| compound | symmetry | case | measured | method | remark | result |
|---|---|---|---|---|---|---|
| Ba2AlAgO4 | P4/mmm | - | - | GGA-PBEsol | doubtful | m_e* 1.41 m_e |
| HoRuSi | Pnma, orthorhombic | - | - | r²SCAN | - | energy of the highest-frequency phonon mode 45 meV |
| CaTiN2 | P4/nmm, tetragonal | - | CaTiN2 (Pmmn): volume 13.41 Å³/atom (293 K, diffraction) | r²SCAN | - | average volume per atom 13.4 A^3/atom |
| Hf4AgN2 | Cmcm, orthorhombic | - | - | r²SCAN | - | optical dielectric constant (real part, 633 nm) 1.6; imaginary part of the dielectric function at 633 nm 17 |
| Pd3S | Cmcm, orthorhombic | (100) facet, 7.3 Å film | - | GGA-PBEsol | - | E_vac − E_F 4.27 eV |
| K2LiAlH6 | R-3m | Ba on K's site, site 6c at 0 0 0.13 | - | DD-RSH-CAM | - | (0/+1) donor level above the valence band 5.06 eV; (0/+1) donor level below the conduction band 0.10 eV |
| Im-3m Fe(100) on Fm-3m KBr(100) | - | - | - | r2SCAN+rVV10 | - | shortest nearest-neighbor distance across the interface 3.16 Å; interface dipole potential 1.40 eV |
| ZnFe2AsO4 | C2/c, monoclinic | - | - | HSE | - | highest Fe on-site moment magnitude within atom-centered spheres 3.43 μ_B |
| Rb2MgO2 | Ibam, orthorhombic | - | - | DD-RSH-CAM | - | theoretical DD-RSH-CAM band gap 6.09 eV |
| Fe6CoNi3 | P4mm | - | - | SevenNet-l3i5 (machine-learned potential) | - | formation energy per atom -0.06 eV/atom |
| PON | I212121, orthorhombic | holes | - | r2SCAN + SOC | - | (S²σ/τ)_max at T = 300 K 5.9 ×10¹⁰ W/(m K² s); (S²σ/τ)_max at T = 600 K 16 ×10¹⁰ W/(m K² s); (S²σ/τ)_max at T = 900 K 26 ×10¹⁰ W/(m K² s) |
| BeO | P63mc, hexagonal | temperature: 300, grain: 20 | BeO (alpha, P63mc): thermal conductivity 2.72 W/(cm K) (300 K) | r²SCAN | - | κ_L along c at 300 K (r2SCAN-BTE) 257.55 W/m·K |